Within r2SCAN+rVV10, RbFeSe2 [C2/c] (temp. 300 K) is found to have a cubic forces at classical thermal displacements percent of harmonic of 23, a four phonon percent of heat carrying phonons scattering of 16 and a tunnelling percent of conductivity of 7.

Within r2SCAN, SrRhSn5 [P4/mmm] is found to have a bulk modulus of 64 GPa.

Ti2Pt2GaSb [I-42d] was studied in r2SCAN, where its electron effective mass equals 0.81 m_e.

KTbCr2O8 [P212121] was studied in r2SCAN (remark: 4f levels left out), where its gap slope with pressure equals 16.9 meV/GPa, its calculated gap slope with log volume equals -0.60 eV, its calculated least direct gap slope with log volume equals -0.62 eV and its hydrostatic bulk modulus equals 35.5 GPa.

Within r2SCAN, La2Pt2Ga [C2/c] is found to have a states at the Fermi level of 0.59 per eV per atom.

Sc4Ru2PdIn [R-3m] was studied in r2SCAN, where its formation energy equals -0.7 eV/atom.

Within r2SCAN, SrAu2SnGe [P4/nmm] is found to have an electrons per atom (filled shells, Au 5d) of 9.7, a band centre from the Fermi level (filled shells, Au 5d) of -5.03 eV, an electrons per atom (filled shells, Sn 5s) of 1.6, a band centre from the Fermi level (filled shells, Sn 5s) of -7.29 eV, an electrons per atom (filled shells, Sn 5p) of 2.9 and a band centre from the Fermi level (filled shells, Sn 5p) of -3.30 eV.

Within r2SCAN, TiMoGa6 [P4/mmm] is found to have a unscreened plasma energy of free electrons of 2.44 eV, a lowest plasmon of 15.73 eV, a sunlight absorbed by an opaque piece of 47 %, a daylight through a 10 nm film of 16 %, a width of hyperbolic range of 0.00 eV and a mean interband ε2 from 800 to 2500 nm of 19.

Within r2SCAN, IrSi3As2 [P1] is found to have a mean longitudinal polar phonon of 34 meV.

Within r2SCAN+rVV10, Sb3Te [R-3m] is found to have an electrons per atom (filled shells, Sb 5s) of 1.8, a band centre from the Fermi level (filled shells, Sb 5s) of -9.30 eV, an electrons per atom (filled shells, Sb 5p) of 3.1, a band centre from the Fermi level (filled shells, Sb 5p) of -3.40 eV, an electrons per atom (filled shells, Te 5s) of 1.9 and a band centre from the Fermi level (filled shells, Te 5s) of -11.76 eV.

NH4YbCl3 [R3] was studied in r2SCAN, where its formation energy equals -1.3 eV/atom.

Within r2SCAN, PtGaGe [F-43m] is found to have a volume of 18 Å³/atom.

Within r2SCAN, V4GaSnN2 [P-6m2] is found to have an electrons per atom (filled shells, V 3d) of 3.8, a band centre from the Fermi level (filled shells, V 3d) of -2.45 eV, an electrons per atom (filled shells, Ga 4s) of 1.2, a band centre from the Fermi level (filled shells, Ga 4s) of -6.47 eV, an electrons per atom (filled shells, Ga 4p) of 2.3 and a band centre from the Fermi level (filled shells, Ga 4p) of -3.09 eV.

Ca8Zn3CoSi8O28 [P-4] was studied in r2SCAN+U shifted to the HSE06 gap, where its refractive index at long wavelengths equals 1.68, its electronic permittivity equals 2.83, its refractive index at 589 nm equals 1.70, its birefringence at long wavelengths equals 0.006, its birefringence at 589 nm equals 0.005 and its Abbe number equals 56.

NaSr2IO6 [P21/c] was studied in HSE06, where its calculated band gap equals 4.7 eV.

Within r2SCAN, BaCaSi [Pnma] (at 600 K) is found to have a frequency below which heat is carried (50%) of 34 cm-1 and a frequency below which heat is carried (90%) of 146 cm-1.

SiAsS [P-1] (+2.4% [100] uniaxial strain, lateral dimensions fixed) was studied in rev-vdW-DF2, where its energy relative to the unstrained cell equals 1.469 meV/atom and its uniaxial stress, positive in tension equals 0.824 GPa.

In the lab, AlN (P63mc) shows a volume of 10.43 Å³/atom (diffraction). Within HSE06+D3, rocksalt AlN is found to have a volume of 8 Å³/atom.

Within HSE06, CdBeSe2 [Pna21] is found to have a calculated least direct gap of 2.82 eV, a calculated band gap with spin-orbit coupling of 2.69 eV and a calculated least direct gap with spin-orbit coupling of 2.69 eV.

PaNpO4 [R-3m] was studied in r2SCAN, where its cohesive energy equals 7.55 eV/atom, its density equals 10.75 g/cm³ and its formation energy with spin-orbit coupling equals -3.830 eV/atom.

cubic Si(100) covered by orthorhombic Sr2Nb2O7(010) was studied in r2SCAN+rVV10, where its shortest distance across equals 1.67 Å and its interface dipole equals -1.35 eV.

Within r2SCAN, CaCu6O8 [Fm-3m] is found to have a magnetic moment of 0.1 μB/atom.

C8H20BNaO4 [P21212] was studied in r2SCAN+rVV10 and r2SCAN, where its largest longitudinal e equals 0.04 C/m², its size of hydrostatic d equals 0.0 pC/N, its largest thickness coupling k2 equals 0.5 %, its largest clamped film e31f equals 0.10 C/m² and its largest harvesting figure equals 0.38 GPa.

MgSn2O5 [Cmcm] was studied in r2SCAN, where its vibrational free energy (50 K) equals 70 meV/atom, its vibrational free energy (100 K) equals 69 meV/atom, its vibrational free energy (200 K) equals 61 meV/atom, its vibrational free energy (298 K) equals 46 meV/atom, its vibrational free energy (600 K) equals -36 meV/atom and its vibrational free energy (1000 K) equals -199 meV/atom.